First-principles data

PBE+D3 gives a neutral calcium monovacancy in AlLaCaO4 [No. 107] (simulation box of 35 atoms) a maximum spin magnetic moment on a single atom of 0.198 μ_B.

DFT-PBEsol predicts that S substituting for I in Cs3RbBr2I2 [R-3m] (1 in 8) (remark: doubtful) has a maximum spin magnetic moment on a single atom of 0.824 μ_B.

WC predicts that rhombohedral FeF3 [R-3c] has a maximum spin magnetic moment on a single atom of 3.822 μ_B. As measured, it has an ordered moment of 4.45 μB (rhombohedral, for Fe, neutron diffraction).

rev-vdW-DF2 predicts that MnPS3 [No. 12] has a maximum spin magnetic moment on a single atom of 4.156 μ_B. Experiment gives MnPS3 (C2/m) an ordered moment of 4.43 μB (monoclinic layered, antiferromagnetic, for Mn, neutron powder diffraction).

DFT-PBE gives K2NiF4 [I4/mmm] a maximum spin magnetic moment on a single atom of 1.645 μ_B. Experiment gives it an ordered moment of 2 μB (K2NiF4 type, for Ni).

DFT-PBE predicts that PdCrSc2Si3 [No. 62] has a maximum spin magnetic moment on a single atom of 2.820 μ_B.

PBE+U gives Mn4CdSr3O8 [No. 47] a maximum spin magnetic moment on a single atom of 4.290 μ_B.